Simulation summary

Within DFT (LDA), Sc₂SbBi [P6₃/mmc] (remark: without LO-TO splitting) is found to have a highest phonon wavenumber at q = 0 (without LO–TO splitting) of 251 cm-1.

Within r2SCAN+rVV10, C₁₇H₁₅NO₃ [P1̄] is found to have a mean atomic volume of 9.2 Å³/atom.

YbCuW₂O₈ [P2/c] was studied in DFT-r2SCAN, where its magnetic moment equals 0.08 μ_B/atom.

Within r2SCAN with HSE06 band edges, interstitial H in KAuS5 [Ibam] (in the growth that favours it most) is found to have an E_form (EF at midgap) of 1.32 eV.

Within r2SCAN+rVV10, BaSr₂SnS₄ [Cm] is found to have a density of 4.06 g cm⁻³, a formation energy ΔEcp relative to the most competing phases of 41 meV/atom and a cohesion energy of 4.71 eV atom⁻¹.

Within Boltzmann equation in r2SCAN, with Sn's mass set to 72.6, CaSnGeO₅ [P1̄] (temperature: 300, mass of: Sn, mass: 72.6) is found to have a coherence fraction κC/(κP + κC) at 300 K from r2SCAN BTE calculations with one element's mass modified of 17.96 %, a r2SCAN BTE 4ph share of heat-carrying phonon scattering at T = 300 K with mass substitution on one element of 16.1 %, a κ-weighted median phonon MFP at 300 K with mass substitution on one element (Boltzmann transport, r2SCAN meta-GGA) of 8.3 nm, a κph,a (300 K, r2SCAN BTE, modified mass for one atomic species) of 3.13 W/(m·K), a b-direction κph at 300 K from the Peierls–Boltzmann equation at the r²SCAN level, with one element assigned a different atomic mass of 3.52 W/(m·K) and a r²SCAN Boltzmann transport lattice thermal conductivity κ_lat along c at 300 K with an artificial mass for one element of 2.81 W/(m·K).

Interstitial H in ZnIn₂Se₂S₂ [P1] (in the growth that favours it most) was studied in r2SCAN+rVV10 with HSE06 band edges, where its E_form (EF at midgap) equals 1.00 eV.

In experiments on unstrained Ba3GeO (orthorhombic inverse perovskite, Pnma), the band gap is 0.58 eV (ceramic, 300 K, diffuse reflectance). Within GW (G0W0 from r2SCAN), inverse perovskite Ba₃GeO [Pnma] (+1.2% shear strain between [001] and [100]) is found to have a calculated energy gap of 0.65 eV.

TiCuZn [P6̄2m] was studied in DFT-r2SCAN, where its imaginary part of the dielectric constant due to interband transitions at 0.5 eV equals 45, its imaginary part of the dielectric constant due to interband transitions at 0.75 eV equals 44, its imaginary part of the dielectric constant due to interband transitions at 1 eV equals 49, its imaginary part of the dielectric constant due to interband transitions at 1.25 eV equals 37, its imaginary part of the dielectric constant due to interband transitions at 1.5 eV equals 32 and its imaginary part of the dielectric constant due to interband transitions at 2 eV equals 23.

Within DFT-r2SCAN, V₁₂AlGe₃ [Pmmm] is found to have a max. atomic-sphere spin moment ms of 0.77 Bohr magnetons and an energy of the most stable non-altermagnetic spin configuration with respect to the most stable altermagnetic one of -2.4 meV per magnetic atom.

In experiments on unstrained ZnSe (wurtzite, P63mc), the band gap is 2.8 eV (300 K, direct). hexagonal zinc selenide (-3% biaxial strain in the (10-10) plane) was studied in DFT-HSE06, where its calculated energy gap equals 2.54 eV.

Within DFT-r2SCAN, the (111) surface of Ti3VIr2O [Fd-3m] is found to have a surface energy γ of 2.47 J/m².